Simulation summary

Formula; Space group; System; lab value; Method; Remark; Result
ZnSc2Se4; No. 62; -; -; r2SCAN; -; atomic volume 23.8 Å^3/atom
WMoO5; No. 4; -; -; r2SCAN+rVV10; -; "largest local moment 0.23 μB; saturation magnetization 0.00 T; spin polarization ratio at the Fermi energy (absolute value) 0.00 %"
ScTiIrO6; No. 163; -; -; r2SCAN+SOC; -; "orbital moment of Ti for c-axis magnetisation 0.013 μB; orbital moment of Ir for c-axis magnetisation 0.214 μB; orbital moment μL of Ti with magnetisation parallel to [1 −1 0] 0.024 μB; orbital moment μL of Ir with magnetisation parallel to [1 −1 0] 0.229 μB"
CaGd4O7; No. 2; -; -; r2SCAN; -; E_f -3.60 eV atom⁻¹
monoclinic Bi4Ti3O12; -; N_O center, site 2a at 0.36 0.48 1.0; -; r2SCAN with HSE06 band edges; -; "ZPL energy for electron capture by the 0 charge state 2.72 eV; dFC (electron capture, initial charge state 0) 0.77 eV; mean energy of the phonons coupled to electron capture by a center of charge 0 58 meV; lower bound on the electron–phonon coupling strength (Huang–Rhys S) for electron capture at defect charge 0 13.1; classical ΔEb for nonradiative electron capture at charge 0 1.25 eV; luminescence band maximum for radiative capture of an electron by the defect with charge 0 1.95 eV"
C17H13BF4N2O3; No. 2; -; -; r2SCAN+rVV10; -; E_f -0.55 eV atom⁻¹
MoNi4; No. 166; -; MoNi4 (phase not stated): band gap = 0 eV (metallic, no gap); AM05; -; computed band gap 0.00 eV
Cs3Bi2PuTe6; No. 12; -; -; r2SCAN+rVV10; -; "VBM offset between the two spin channels 0.52 eV; opposite-spin conduction band edge above the CBM 0.61 eV"
Y6As3P2Te; No. 12; -; -; r2SCAN; -; "absorption cross section per unit volume of a small sphere in water from 400 to 700 nm 10 μm²/μm³; absorption cross section per unit volume of a small sphere in water from 700 to 1350 nm 3.5 μm²/μm³"
CoZnSn; No. 63; -; -; r2SCAN; -; unsigned on-site spin magnetic moment (Co, w/ SOC) 0.96 μB
BaMnSbF; No. 129; -; -; r2SCAN+rVV10; -; "EFG Vzz (F) 0.031 ×10²¹ V/m²; EFG asymmetry parameter η at the F site 0.00"
YNi2Ir3; No. 191; -; -; r2SCAN; -; bulk elastic modulus 228 GPa
Cu3CdO4; No. 223; -; -; r2SCAN+U; -; bulk elastic modulus 177 GPa
Na2RuO4; No. 70; -; -; r2SCAN; -; bulk elastic modulus 39 GPa
SrCaNI; No. 164; -; -; PBEsol; doubtful; mh* (harmonic average over directions) 3.927 m_0
ZnTi(BO3)2; No. 14; H_i center; -; HSE06; further charges may be stable; "charge-state transition level (0/1+) referenced to the VBM 3.28 eV; charge-state transition level (0/1+) under the CBM 1.11 eV"
Ra3Sr3Se2O4; No. 2; -; -; mBEEF; -; computed band gap 2.63 eV
KAuThTe3; No. 63; -; -; r2SCAN+rVV10; -; "EFG Vzz (K) -0.22 ×10²¹ V/m²; EFG asymmetry parameter η at the K site 0.25; magnitude of CQ(K) 0.318 MHz; highest-frequency K NQR line 0.161 MHz; EFG Vzz (Th) 9.00 ×10²¹ V/m²; EFG asymmetry parameter η at the Th site 0.33"
glassy Al2MgO4; -; Zr_Al center; -; HSE06; "this method missed its lab check; a learned potential made the glass"; site-to-site standard deviation of the vertical transition level (0 → +1) relative to the valence band maximum 0.91 eV
KLiPdF6; P312; -; -; SevenNet-0 (machine-learned potential); -; bulk elastic modulus 27 GPa
cubic Hf3N4; I-43d; interstitial N, in equilibrium with the phases into which the crystal would decompose; -; r2SCAN with HSE06 band edges; -; "formation energy E_f of the defect with charge +1 for a Fermi level at the top of the valence band 3.47 eV; formation energy E_f of the defect with charge 0 for a Fermi level at the top of the valence band 4.02 eV; formation energy E_f of the defect with charge -1 for a Fermi level at the top of the valence band 4.67 eV"
melt-quenched amorphous FeCoB (atomic ratio Fe:Co:B = 63:19:18); -; -; -; r2SCAN; "a learned potential made the glass; this method failed its lab check"; vibrational contribution to the thermal conductivity at 300 K 0.98 W m⁻¹ K⁻¹
BaMn2V2O8; No. 148; -; -; r2SCAN+U; -; "electron effective mass in the ab plane 4.8 m_0; me*[001] 13 m_0"
NiPtO3; No. 148; at 600 K; -; r2SCAN+U; -; "phonon frequency below which 50% of the heat is carried 79 1/cm; phonon frequency below which 90% of the heat is carried 146 1/cm"
Rb2HoPuTe4; No. 10; -; -; r2SCAN+rVV10; -; "electron DOS effective mass 10 m_0; effective density of states at the conduction band edge at 300 K 8.4e+20 cm^-3; splitting between the lowest CB and the next like-spin CB 0.00 eV; effective mass of a hole (m*h) 1.2 m_0; hole density-of-states effective mass 1.3 m_0; effective density of states at the valence band edge at 300 K 3.5e+19 cm^-3"
BaPbF6; No. 166; -; volume = 15.08 Å³/atom (diffraction); HSE06; -; atomic volume 16.1 Å^3/atom
Zr3Rh4As4; No. 6; -; -; r2SCAN; -; "mean net atomic charge of Zr from Bader analysis 1.66 e; mean net atomic charge of Rh from Bader analysis -0.62 e; mean net atomic charge of As from Bader analysis -0.63 e"
Pt2SeS; P-4m2; -; -; r2SCAN; -; "ν of the strongest IR band 100 1/cm; intensity of the strongest IR band 58.4 km/mol; IR intensity summed over all modes 116 km/mol; highest polar longitudinal optical phonon frequency 428 1/cm"
CdB2PbO6; No. 148; -; -; LDA+U; -; mh* (harmonic average over directions) 1.494 m_0
Cu2PbTe3; Imm2; on the lattice of Cu2SnTe3; -; r2SCAN; -; lowest zone-center optical phonon frequency (negative if imaginary) 34.73 1/cm
MnSnO(PO4); No. 2; -; -; r2SCAN+U; -; "3p orbital population per P atom (occupied states) 1.1; occupied P 3p band centre relative to the VBM -6.73 eV; 2p orbital population per O atom (occupied states) 5.1; occupied O 2p band centre relative to the VBM -4.29 eV"
Sc4PdAgZn2; R-3m; -; -; r2SCAN; -; "NN Sc–Pd separation 2.82 Å; NN Sc–Zn separation 2.86 Å; NN Sc–Ag separation 2.92 Å"